Simulation summary

PaAc2Cs2S6 [C2/m] was studied in r2SCAN+rVV10, where its mean atoms-in-molecules (AIM) charge on Cs equals 0.82 e, its mean atoms-in-molecules (AIM) charge on Ac equals 2.07 e, its mean atoms-in-molecules (AIM) charge on Pa equals 2.25 e and its mean atoms-in-molecules (AIM) charge on S equals -1.34 e. beta-AgI [P6_3mc] was studied in HSE06, where its computed band gap equals 2.53 eV. As measured, it has a band gap of 2.8 eV.